At the HSE level, YCuOTe in #129 shows a calculated lowest direct bandgap of 2.67 eV, a bandgap calculated with spin–orbit coupling (SOC) of 1.91 eV and a calculated smallest direct gap including spin–orbit coupling (SOC) of 2.45 eV.
According to HSE, CsReO2F4 in #113 has a calculated lowest direct bandgap of 5.11 eV, a bandgap calculated with spin–orbit coupling (SOC) of 4.95 eV and a calculated smallest direct gap including spin–orbit coupling (SOC) of 4.95 eV.
According to HSE, RbCePo2 in #194 has a calculated lowest direct bandgap of 1.98 eV.
At the r2SCAN+rVV10 level, C13H10Cl2O3 in #2 shows a calculated lowest direct bandgap of 3.07 eV.
At the HSE level, Ge3TeSe2 in #156 shows a calculated lowest direct bandgap of 0.80 eV and a bandgap calculated with spin–orbit coupling (SOC) of 0.69 eV.
At the HSE level, NaCaYCdF8 in #119 shows a calculated lowest direct bandgap of 7.55 eV and a bandgap calculated with spin–orbit coupling (SOC) of 7.48 eV.
As measured, Cs2ZnGe3Se8 (P212121) has a band gap of 2.31 eV (orthorhombic). At the B3LYP level, Cs2ZnGe3Se8 in P212121 (remark: it relaxed far from the starting structure) shows a calculated lowest direct bandgap of 2.73 eV.
In the lab, CdCl2 (R-3m) shows a band gap of 6.4 eV (single crystal, near-normal-incidence reflectance). According to QSGW with the vertex, cadmium chloride in #166 (r2SCAN+rVV10 optimized structure) has a calculated lowest direct bandgap of 6.39 eV.